NaCl-type CaTe / GGA-PBEsol / mean linear thermal expansion coefficient at 300 K: 15.57 10⁻⁶/K / mean Grüneisen parameter at 300 K: 1.477 / heat capacity at constant pressure at 300 K: 49.22 J/(mol K) / entropy at 298.15 K: 80.76 J/(mol K); vs measured: standard entropy = 80.8 J/(mol K) (B1, 298.15 K)
SrCu₂O₂ (I4₁/amd, No. 141) / GGA-PBEsol / mean linear thermal expansion coefficient at 300 K: 12.78 10⁻⁶/K / thermal expansion coefficient across the c axis at 300 K: 27.85 10⁻⁶/K / thermal expansion coefficient along the c axis at 300 K: -17.35 10⁻⁶/K / mean Grüneisen parameter at 300 K: 1.172 / heat capacity at constant pressure at 300 K: 108.05 J/(mol K) / entropy at 298.15 K: 152.55 J/(mol K)
akimotoite (MgSiO₃) (R-3, No. 148) / GGA-PBEsol / mean linear thermal expansion coefficient at 300 K: 6.561 10⁻⁶/K / thermal expansion coefficient across the c axis at 300 K: 5.615 10⁻⁶/K / thermal expansion coefficient along the c axis at 300 K: 8.451 10⁻⁶/K / mean Grüneisen parameter at 300 K: 1.308 / heat capacity at constant pressure at 300 K: 80.50 J/(mol K) / entropy at 298.15 K: 54.70 J/(mol K); vs measured: linear thermal expansion coefficient = 8.13 10⁻⁶/K (298 to 876 K, X-ray cell volumes), linear thermal expansion coefficient = 10 10⁻⁶/K (ilmenite, along c, 298 to 876 K), heat capacity = 77 J/(mol K) (300 K, smoothed fit to three published calorimetric data sets), standard entropy = 54.013 J/(mol K) (akimotoite, 298 K); MgSiO3 (enstatite, Pbca): Grüneisen parameter = 1.23 (300 K)
dreyerite (BiVO₄) / r²SCAN / mean linear thermal expansion coefficient at 300 K: 8.176 10⁻⁶/K / thermal expansion coefficient across the c axis at 300 K: 5.553 10⁻⁶/K / thermal expansion coefficient along the c axis at 300 K: 13.42 10⁻⁶/K / mean Grüneisen parameter at 300 K: 1.352 / heat capacity at constant pressure at 300 K: 116.64 J/(mol K) / entropy at 298.15 K: 143.10 J/(mol K); vs measured: BiVO4 (monoclinic, C2/c): linear thermal expansion coefficient = 4.664 10⁻⁶/K (ceramic, 298 to 508 K, dilatometry)
RhF₃ (R-3c, No. 167) / PET-OMAD-S (machine-learned potential) / mean linear thermal expansion coefficient at 300 K: 13.66 10⁻⁶/K / mean Grüneisen parameter at 300 K: 0.880 / heat capacity at constant pressure at 300 K: 80.56 J/(mol K) / entropy at 298.15 K: 82.04 J/(mol K)
Pt4Al7Sn (P-43m) / GGA-PBEsol / mean linear thermal expansion coefficient at 300 K: 8.559 10⁻⁶/K / mean Grüneisen parameter at 300 K: 1.627 / heat capacity at constant pressure at 300 K: 281.4 J/(mol K) / entropy at 298.15 K: 369.2 J/(mol K)
lonsdaleite (C) (P63/mmc) / r²SCAN / mean linear thermal expansion coefficient at 300 K: 1.035 10⁻⁶/K / mean Grüneisen parameter at 300 K: 0.781 / heat capacity at constant pressure at 300 K: 6.129 J/(mol K) / entropy at 298.15 K: 2.320 J/(mol K); vs measured: C (diamond, Fd-3m): linear thermal expansion coefficient = 1 10⁻⁶/K (298 K), Grüneisen parameter = 1.1 (293 K, from expansion), heat capacity = 6.25 J/(mol K) (298 K, type 1); C (graphite, P63/mmc): standard entropy = 5.74 J/(mol K) (298 K)
NiPdO2 (I4122) / GGA-PBEsol / mean linear thermal expansion coefficient at 300 K: 5.487 10⁻⁶/K / mean Grüneisen parameter at 300 K: 1.058 / heat capacity at constant pressure at 300 K: 76.60 J/(mol K) / entropy at 298.15 K: 75.08 J/(mol K)
PtAs₂ (Pa-3, No. 205) / PET-OMAD-S (machine-learned potential) / mean linear thermal expansion coefficient at 300 K: 7.769 10⁻⁶/K / mean Grüneisen parameter at 300 K: 1.531 / heat capacity at constant pressure at 300 K: 70.50 J/(mol K) / entropy at 298.15 K: 92.64 J/(mol K)
rutile SnO2 (P42/mnm) / r²SCAN / mean linear thermal expansion coefficient at 300 K: 3.316 10⁻⁶/K / mean Grüneisen parameter at 300 K: 0.805 / heat capacity at constant pressure at 300 K: 55.32 J/(mol K) / entropy at 298.15 K: 51.69 J/(mol K); vs measured: linear thermal expansion coefficient = 3.4 10⁻⁶/K (rutile), Grüneisen parameter = 0.88, heat capacity = 52.6 J/(mol K) (cassiterite, 298.15 K), standard entropy = 49 J/(mol K) (tetragonal, 298.15 K)
Nb₆RhAu (Pm-3, No. 200) / PET-OMAD-S (machine-learned potential) / mean linear thermal expansion coefficient at 300 K: 8.159 10⁻⁶/K / mean Grüneisen parameter at 300 K: 1.893 / heat capacity at constant pressure at 300 K: 195.12 J/(mol K) / entropy at 298.15 K: 302.00 J/(mol K)
EuGe2-type CaSi₂ (P-3m1, No. 164) / r²SCAN / mean linear thermal expansion coefficient at 300 K: 10.63 10⁻⁶/K / mean Grüneisen parameter at 300 K: 1.135 / heat capacity at constant pressure at 300 K: 67.08 J/(mol K) / entropy at 298.15 K: 78.06 J/(mol K)
InGa₂Al₂P₅ (I-4m2, No. 119) / r²SCAN / mean linear thermal expansion coefficient at 300 K: 3.815 10⁻⁶/K / mean Grüneisen parameter at 300 K: 0.583 / heat capacity at constant pressure at 300 K: 214.5 J/(mol K) / entropy at 298.15 K: 253.3 J/(mol K)
zircon-type HfSiO₄ / GGA-PBEsol / mean linear thermal expansion coefficient at 300 K: 2.757 10⁻⁶/K / mean Grüneisen parameter at 300 K: 0.739 / heat capacity at constant pressure at 300 K: 101.04 J/(mol K) / entropy at 298.15 K: 91.20 J/(mol K); vs measured: linear thermal expansion coefficient = 2.77 10⁻⁶/K (polycrystal, 298 K, high-temperature XRD)
Ti₂NiPtGe₂ (P-4m2, No. 115) / PET-OMAD-S (machine-learned potential) / mean linear thermal expansion coefficient at 300 K: 7.260 10⁻⁶/K / mean Grüneisen parameter at 300 K: 1.393 / heat capacity at constant pressure at 300 K: 138.78 J/(mol K) / entropy at 298.15 K: 171.84 J/(mol K)
rock-salt HfC / GGA-PBEsol / mean linear thermal expansion coefficient at 300 K: 5.267 10⁻⁶/K / mean Grüneisen parameter at 300 K: 1.577 / heat capacity at constant pressure at 300 K: 37.92 J/(mol K) / entropy at 298.15 K: 39.14 J/(mol K); vs measured: linear thermal expansion coefficient = 6.6 10⁻⁶/K (mean), heat capacity = 37.4 J/(mol K) (B1), standard entropy = 41.21 J/(mol K) (298 K)
RuIrGa₂ (P4/mmm, No. 123) / GGA-PBEsol / mean linear thermal expansion coefficient at 300 K: 9.944 10⁻⁶/K / mean Grüneisen parameter at 300 K: 2.441 / heat capacity at constant pressure at 300 K: 97.36 J/(mol K) / entropy at 298.15 K: 133.20 J/(mol K)
beta-Y2Si2O7 (C2/m) / PET-OMAD-S (machine-learned potential) / mean linear thermal expansion coefficient at 300 K: 1.452 10⁻⁶/K / mean Grüneisen parameter at 300 K: 0.267 / heat capacity at constant pressure at 300 K: 191.6 J/(mol K) / entropy at 298.15 K: 188.0 J/(mol K); vs measured: linear thermal expansion coefficient = 4 10⁻⁶/K (powder, 293.15 to 1473.15 K, high-temperature X-ray diffraction)
CaCdF₄ (P4/mmm, No. 123) / PET-OMAD-S (machine-learned potential) / mean linear thermal expansion coefficient at 300 K: 18.55 10⁻⁶/K / mean Grüneisen parameter at 300 K: 1.934 / heat capacity at constant pressure at 300 K: 138.00 J/(mol K) / entropy at 298.15 K: 155.70 J/(mol K)
B1 SrS / LDA / mean linear thermal expansion coefficient at 300 K: 12.21 10⁻⁶/K / mean Grüneisen parameter at 300 K: 1.413 / heat capacity at constant pressure at 300 K: 47.80 J/(mol K) / entropy at 298.15 K: 66.04 J/(mol K); vs measured: linear thermal expansion coefficient = 14 10⁻⁶/K (rock salt, 298 K), heat capacity = 48.7 J/(mol K) (298.15 K, evaluated compilation), standard entropy = 16.3 cal/(mol K) (298.15 K, low-temperature calorimetry)
rock-salt SnSb (Fm-3m, No. 225) / PET-OMAD-S (machine-learned potential) / mean linear thermal expansion coefficient at 300 K: 18.95 10⁻⁶/K / mean Grüneisen parameter at 300 K: 2.149 / heat capacity at constant pressure at 300 K: 50.84 J/(mol K) / entropy at 298.15 K: 92.66 J/(mol K); vs measured: SnSb (phase not stated): linear thermal expansion coefficient = 15.8 10⁻⁶/K (298 K)
In2BiP (P-4m2) / r²SCAN / mean linear thermal expansion coefficient at 300 K: 5.688 10⁻⁶/K / mean Grüneisen parameter at 300 K: 0.662 / heat capacity at constant pressure at 300 K: 95.12 J/(mol K) / entropy at 298.15 K: 164.92 J/(mol K)
YSc₃Pt₄Sb₄ (P-43m, No. 215) / PET-OMAD-S (machine-learned potential) / mean linear thermal expansion coefficient at 300 K: 9.116 10⁻⁶/K / mean Grüneisen parameter at 300 K: 1.730 / heat capacity at constant pressure at 300 K: 289.2 J/(mol K) / entropy at 298.15 K: 433.3 J/(mol K)
Ru₄Al₃Sn (Im-3m, No. 229) / PET-OMAD-S (machine-learned potential) / mean linear thermal expansion coefficient at 300 K: 8.398 10⁻⁶/K / mean Grüneisen parameter at 300 K: 1.906 / heat capacity at constant pressure at 300 K: 184.16 J/(mol K) / entropy at 298.15 K: 217.92 J/(mol K)
MgAgSb (F-43m, No. 216) / r²SCAN / mean linear thermal expansion coefficient at 300 K: 17.37 10⁻⁶/K / mean Grüneisen parameter at 300 K: 1.974 / heat capacity at constant pressure at 300 K: 74.64 J/(mol K) / entropy at 298.15 K: 119.61 J/(mol K); vs measured: linear thermal expansion coefficient = 21 10⁻⁶/K (300 to 693 K, high-temperature powder X-ray diffraction)
rhombohedral BaTiO3 (R3m), at 10 GPa / GGA-PBEsol / mean linear thermal expansion coefficient at 300 K: 11.12 10⁻⁶/K / mean Grüneisen parameter at 300 K: 2.689 / heat capacity at constant pressure at 300 K: 102.30 J/(mol K) / entropy at 298.15 K: 102.65 J/(mol K); vs measured: BaTiO3 (P4mm) at ambient pressure: linear thermal expansion coefficient = 10 10⁻⁶/K (typical commercial ceramic), standard entropy = 107.9 J/(mol K) (298 K); BaTiO3 (tetragonal perovskite, P4mm) at ambient pressure: Grüneisen parameter = 1 (293 K); BaTiO3 (tetragonal, P4mm) at ambient pressure: heat capacity = 102 J/(mol K)
rock-salt SnP / GGA-PBEsol / mean linear thermal expansion coefficient at 300 K: 14.88 10⁻⁶/K / mean Grüneisen parameter at 300 K: 1.973 / heat capacity at constant pressure at 300 K: 49.14 J/(mol K) / entropy at 298.15 K: 70.30 J/(mol K)
Sr2H3F (Pn-3m) / r²SCAN / mean linear thermal expansion coefficient at 300 K: 14.57 10⁻⁶/K / mean Grüneisen parameter at 300 K: 1.267 / heat capacity at constant pressure at 300 K: 95.94 J/(mol K) / entropy at 298.15 K: 111.90 J/(mol K)
rock-salt SnAs, under an applied pressure of 4 GPa / GGA-PBEsol / mean linear thermal expansion coefficient at 300 K: 11.74 10⁻⁶/K / mean Grüneisen parameter at 300 K: 1.787 / heat capacity at constant pressure at 300 K: 49.74 J/(mol K) / entropy at 298.15 K: 80.62 J/(mol K)
hexagonal diamond Si (P6₃/mmc, No. 194) / PET-OMAD-S (machine-learned potential) / mean linear thermal expansion coefficient at 300 K: 2.979 10⁻⁶/K / mean Grüneisen parameter at 300 K: 0.472 / heat capacity at constant pressure at 300 K: 20.14 J/(mol K) / entropy at 298.15 K: 20.59 J/(mol K); vs measured: Si (Fd-3m): heat capacity = 20 J/(mol K) (at STP), standard entropy = 18.83 J/(mol K) (298.15 K); Si (diamond, Fd-3m): Grüneisen parameter = 0.44; Si (phase not stated): linear thermal expansion coefficient = 2.6 10⁻⁶/K (thermally oxidized Si substrate)
Nb3Rh (Pm-3n) / r²SCAN / mean linear thermal expansion coefficient at 300 K: 5.633 10⁻⁶/K / mean Grüneisen parameter at 300 K: 1.540 / heat capacity at constant pressure at 300 K: 97.28 J/(mol K) / entropy at 298.15 K: 132.32 J/(mol K)
SrMg₃Ge₂ (Pn-3m, No. 224) / GGA-PBEsol / mean linear thermal expansion coefficient at 300 K: 19.77 10⁻⁶/K / mean Grüneisen parameter at 300 K: 1.607 / heat capacity at constant pressure at 300 K: 147.30 J/(mol K) / entropy at 298.15 K: 225.24 J/(mol K)